Calculated properties

Q: What does HSE06+BSE give for N2 O1 Si2 in Cmc2_1 ((001) in-plane biaxial strain of +1.5%)?
A: The refractive index at 589 nm including excitonic effects is 1.923.
As measured, unstrained N2 O1 Si2 (Cmc21) has a refractive index of 1.74 (at 589 nm, least principal value).

Q: What does r2SCAN give for SbF3 in Cmcm (remark: doubtful: two programs disagree under PBEsol)?
A: The cell volume per atom is 14.8 A^3/atom.
As measured, SbF3 (Ama2) has a volume of 16.76 Å³/atom (diffraction).

Task: estimate the r2SCAN result for Al1 Ge1 Ta4 in P4/mcc.
Answer: cell volume per atom 16.9 A^3/atom

Task: estimate the r2SCAN+D3 result for c-BN.
Answer: lattice parameter a 3.601 Å
Measurements on it find a = 3.62 Å (cubic).

Q: What does r2SCAN+U give for Mo3 O8 Sc1 Zn1 in Cc?
A: The shear elastic modulus is 49 GPa and the elastic modulus (E) is 132 GPa.

Q: What does r2SCAN give for a (110)-oriented C4 Hf1 Ti3 surface in Pm-3m (terminated by a half layer of Ti2C2 over HfTiC2)?
A: The Δz of surface Ti (positive away from the slab center) is -0.24 Å and the Δz of surface C (positive away from the slab center) is -0.13 Å.

Q: What does HSE06 give for PbCd3Te4 in Cm?
A: The lowest zone-centre optic mode frequency (negative when imaginary) is 18.73 1/cm.

Task: estimate the r2SCAN result for Ga3 O7 Sr1 Y1 in Cmm2.
Answer: number of electrons in occupied 4d states per Y atom 1.1, centroid of the occupied Y 4d PDOS (E_VBM = 0) -2.16 eV, number of electrons in occupied 4s states per Ga atom 0.5, centroid of the occupied Ga 4s PDOS (E_VBM = 0) -4.96 eV, number of electrons in occupied 4p states per Ga atom 0.8 and centroid of the occupied Ga 4p PDOS (E_VBM = 0) -2.86 eV

Q: What does r2SCAN+rVV10 with HSE06 band edges give for trigonal SrMg2N2(0001) with an orthorhombic MoO3(100) overlayer?
A: The hole barrier from MoO3 into SrMg2N2 is -2.06 eV and the electron barrier from SrMg2N2 into MoO3 is -1.80 eV.

Task: estimate the r2SCAN result for the (103) surface of YMn2Si2 in I4/mmm.
Answer: γ_surf 1.54 J/m2

Task: estimate the r2SCAN result for a random alloy of LaRh0.5Co1.5Ge2 in I4/mmm.
Answer: E_form -0.64 eV atom⁻¹

Q: What does r2SCAN give for Al4 Ca1 Ni1 in Pmma?
A: The ε1 at 633 nm is 3.2 and the dielectric loss factor ε″ at 633 nm wavelength is 40.

Task: estimate the r2SCAN result for Cu1 Sc6 Zn5 in Cmmm.
Answer: ρ × λ (worst axis) 12.3 ×10⁻¹⁶ Ω m²

Task: estimate the r2SCAN result for Cu1 In1 Zr1 in F-43m.
Answer: cell volume per atom 19.9 A^3/atom

Q: What does HSE06 give for Ce2 Cs3 S6 Zr1 in C2/m?
A: The calculated bandgap energy is 0.28 eV.

Task: estimate the r2SCAN result for a neutral O monovacancy in As2 O6 Zn3 in Pbam (8i site at (0.09, 0.9, 0.33), O-rich conditions).
Answer: formation energy of the unrelaxed defect 4.77 eV and change in net magnetisation 0.0 μ_B